Experiment gives bulk HfO2 (monoclinic, P21/c) a smallest direct gap of 5.61 eV (powder, 300 K, diffuse reflectance). GW (G0W0@r2SCAN) predicts that a (101)-oriented t-HfO₂ surface (8.8 Å thick film) has a theoretical lowest direct band-gap energy E_dir of 6.831 eV. r2SCAN+rVV10 predicts that Sr₄AsS₂Cl (I4/mmm) has an average volume of strontium atoms by Bader partitioning of 19.5 Å³, an average volume of arsenic atoms by Bader partitioning of 43.5 Å³, an average volume of sulfur atoms by Bader partitioning of 37.4 Å³ and an average volume of chlorine atoms by Bader partitioning of 32.0 Å³.